We ran r2SCAN meta-GGA on IrVGe (P$\bar{4}$2m, #111) and found that its volume is 16.5 Å³/atom.
We ran DFT (PBEsol) on Hg3MgS2Se2 (Cmm2) and found that its volume is 26.5 Å³/atom.
We ran DFT (PBEsol) on Cu2Sn2Te3 (P21/c) (at 1 GPa) and found that its volume is 23.7 Å³/atom.
When Al$_5$CuAg$_4$ (P$\bar{6}$m2, #187) is calculated with r2SCAN meta-GGA, the volume is 15.8 Å³/atom.
When InNaRbCl$_3$ (P2$_1$/m, #11) is calculated with r²SCAN+rVV10, the volume is 32.8 Å³/atom.
We ran r2SCAN meta-GGA on Bi$_3$AgO$_6$ (P2$_1$/c, #14) and found that its volume is 14.8 Å³/atom.
When Nb$_2$Sm$_4$Na$_2$K$_2$O$_{13}$ (C2/c, #15) is calculated with r2SCAN meta-GGA, the volume is 14.9 Å³/atom. Measurements on it find a volume of 14.97 Å³/atom (294 K, diffraction).
When Pt2AlGaGe2 (P-4m2) is calculated with r²SCAN+SOC, the volume is 17.4 Å³/atom.